DFT results

crystal & symmetry & system & theory & remark & result & experiment \\
\hline
NbSe$_{2}$(0001)/Ba$_{4}$Sb$_{2}$O(101) contact & - & - & r2SCAN+rVV10 with HSE06 band edges & this method failed a lab check: a barrier's change between two metals on one substrate & electron barrier 1.11 eV; hole barrier -0.150 eV & - \\
RbTlGa$_{2}$F$_{8}$ & I-4, tetragonal & - & r²SCAN & - & electron density of states mass 1.2 m_e; effective density of conduction states at 300 K 3.4e+19 per cm³; distance to the next conduction band 1.03 eV; hole mass 5.0 m_e; hole density of states mass 11 m_e; effective density of valence states at 300 K 9.1e+20 per cm³ & - \\
Heusler Ni$_{2}$ZrGa & - & - & r²SCAN & - & electron phonon coupling lambda 1.78; three lowest branches share of lambda 84 %; superconducting temperature 9.1 K; superconducting temperature anisotropic 9.4 K; superconducting temperature by McMillan's formula 7.5 K; superconducting temperature by Allen and Dynes formula 8.8 K & electron–phonon coupling constant = 0.551 (Heusler, by McMillan's formula, assuming mu* = 0.13), superconducting temperature = 2.9 K (Heusler, polycrystal) \\
CsCoScSe$_{3}$ & Cmcm, orthorhombic & - & r2SCAN+rVV10 & - & energy of formation -1.38 eV/atom & - \\
amorphous Fe–B–P (56 at.% Fe, 35 at.% B and 9 at.% P) & - & - & r²SCAN & a learned potential made the glass & harmonic heat capacity (100 K) 0.235 J/(g K); harmonic heat capacity (150 K) 0.348 J/(g K); harmonic heat capacity (200 K) 0.427 J/(g K); harmonic heat capacity (250 K) 0.482 J/(g K); harmonic heat capacity (300 K) 0.522 J/(g K); harmonic heat capacity (400 K) 0.571 J/(g K) & - \\
CdZn$_{2}$Se$_{3}$ & Imm2, orthorhombic & at p = 4 GPa & GGA-PBEsol & - & lowest optical phonon at the zone centre (negative if imaginary) 42.27 cm⁻¹ & - \\
rhombohedral InSe(0001) covered by monoclinic Al$_{2}$O$_{3}$(100) & - & - & r2SCAN+rVV10 with HSE06 band edges & - & valence offset (film less substrate) -2.22 eV; conduction offset (film less substrate) 3.30 eV & - \\
K$_{2}$Se$_{2}$ & P-62m, hexagonal & - & r2SCAN+rVV10 & - & electron density of states mass 0.90 m_e; effective density of conduction states at 300 K 2.2e+19 per cm³; distance to the next conduction band 0.13 eV; hole mass 1.7 m_e; hole density of states mass 2.9 m_e; effective density of valence states at 300 K 1.2e+20 per cm³ & - \\
titanite-type CaAlTaO$_{5}$ & - & electron self-trapping & r²SCAN & - & trapping energy 0.36 eV; level below conduction band 1.14 eV; distortion energy 0.78 eV; hopping barrier 0.04 eV & - \\
La21Mn8C12Bi7 & Fm-3m & - & r²SCAN & - & states at the Fermi level 0.35 per eV per atom & - \\
Mg2GeO4 & Imma & - & PET-OMat-S (machine-learned potential) & - & lowest optical phonon at the zone centre (negative if imaginary) 141.1 cm⁻¹; mean lattice thermal conductivity at 300 K 14.93 W/(m K); mean lattice thermal conductivity at 300 K with a single isotope of each element 15.26 W/(m K) & - \\
RbPdHBr$_{6}$ & P-1, triclinic & - & r2SCAN+rVV10 & - & electrons per atom (filled shells, Rb 4p) 6.0; band centre from the valence band top (filled shells, Rb 4p) -9.60 eV; electrons per atom (filled shells, Pd 4d) 8.5; band centre from the valence band top (filled shells, Pd 4d) -3.67 eV; electrons per atom (filled shells, H 1s) 0.6; band centre from the valence band top (filled shells, H 1s) -6.00 eV & - \\
rock-salt ZnTe & Fm-3m, cubic & - & GGA-PBEsol & without LO-TO splitting & top optical phonon 85 cm-1 & ZnTe (F-43m): highest zone-centre phonon = 176.8 cm⁻¹ (inelastic neutron scattering at room temperature) \\
C$_{20}$H$_{14}$Br$_{4}$N$_{6}$O$_{6}$ & P-1, triclinic & - & HSE & - & calculated least direct gap 3.01 eV; calculated band gap with spin-orbit coupling 2.98 eV & - \\
BaPbF4 & P4/mmm & - & r2SCAN+rVV10 & - & calculated band gap 4.29 eV & - \\
film of Fe$_{3}$Si on 6H-SiC(0001) & - & - & r²SCAN & - & interface energy 2.44 J/m² & - \\
V$_{2}$PdPt & P4/mmm, tetragonal & - & r²SCAN & - & interband ε2 (0.5 eV) 61; interband ε2 (0.75 eV) 42; interband ε2 (1 eV) 42; interband ε2 (1.25 eV) 42; interband ε2 (1.5 eV) 35; interband ε2 (2 eV) 32 & - \\
SrCaSi(100) covered by Ca$_{2}$Si(100) & - & - & r2SCAN+rVV10 & - & work of separation 1.64 J/m²; shortest distance across 3.04 Å; interface dipole 0.389 eV & - \\
Li$_{2}$CaRuCl$_{8}$ & P-1, triclinic & - & HSE & - & calculated least direct gap 1.97 eV & - \\
SrCaTi$_{2}$Pd$_{4}$Sb$_{4}$(1 0 0) slab & I-4, tetragonal & - & r²SCAN & may be polar & surface energy 0.93 J/m2 & - \\
K$_{2}$PuO$_{4}$(O$_{2}$) & C2/m, monoclinic & - & r²SCAN & - & electron mass (at 3° from a) 21 m_e; electron mass (at 3° from the normal to the ab plane) 27 m_e & - \\
Tl2O2ClI & Pmm2 & +1.2% biaxial strain in the (001) plane & r2SCAN+D3(BJ) & - & energy relative to the unstrained cell 2.317 meV/atom; mean in-plane stress, positive in tension 1.307 GPa & - \\
RbSm$_{2}$CuSe$_{4}$ & Cmcm, orthorhombic & - & HSE & 4f levels left out & calculated least direct gap 1.80 eV; calculated band gap with spin-orbit coupling 1.60 eV & - \\
α-Dy$_{2}$S$_{3}$ & - & at a temperature of 600 K & r²SCAN & - & lattice thermal conductivity within one 100 nm grain (a) 0.97 W/(m K); lattice thermal conductivity within one 100 nm grain (b) 1.7 W/(m K); lattice thermal conductivity within one 100 nm grain (c) 0.85 W/(m K) & - \\
Y$_{3}$Ru$_{2}$In & P4/mmm, tetragonal & uniaxially strained by +2% along [100] & PET-MAD-S 1.6 (machine-learned potential) & - & energy relative to the unstrained cell 4.094 meV/atom; uniaxial stress, positive in tension 2.923 GPa & - \\
SrLaAgTe$_{2}$S & Cmcm, orthorhombic & p-type conduction & HSE06 + spin-orbit coupling & - & Seebeck coefficient at 900 K (doping 1e+18 per cm³) 613 μV/K; Seebeck coefficient at 900 K (doping 1e+19 per cm³) 416 μV/K; Seebeck coefficient at 900 K (doping 1e+20 per cm³) 231 μV/K; Seebeck coefficient at 900 K (doping 1e+21 per cm³) 92 μV/K & - \\
Bi$_{2}$WO$_{6}$ & Pca2$_{1}$, orthorhombic & C dopant on an O site, 4a (0.23, 0.27, 0.85) & r2SCAN with HSE06 band edges & - & zero phonon line (hole capture at charge +3) 2.04 eV; relaxation energy (hole capture at charge +3) 0.47 eV; mean phonon energy (hole capture at charge +3) 66 meV; classical barrier to nonradiative capture (hole capture at charge +3) 1.30 eV; emission peak if radiative (hole capture at charge +3) 1.57 eV; emission width at 300 K (hole capture at charge +3) 0.45 eV & - \\
Ga$_{2}$SSe$_{2}$ & Cc, monoclinic & - & GGA-PBEsol & - & volume 23.5 Å³/atom & - \\
InGa$_{5}$N$_{6}$(1 0 0) slab & C2, monoclinic & 14.6 Å slab & r²SCAN & - & surface ionization energy 5.97 eV & - \\
NbRu3 & I4/mmm & Ir substituting for Ru (site 2 of 2), 1 in 24 & MS-B86bl & doubtful: it includes the strain energy of another functional's geometry & substitution energy -0.82 eV & - \\
CuAuAl & Ama2, orthorhombic & - & r²SCAN & - & states at the Fermi level 0.26 per eV per atom & - \\
Sr$_{2}$AlInBi$_{4}$ & Pmma, orthorhombic & 2/2 superlattice & r²SCAN & doubtful: the k-mesh, or the interpolation on it, may be too coarse & density of states within about 0.4 eV of the Fermi level 0.428 states/eV per atom & - \\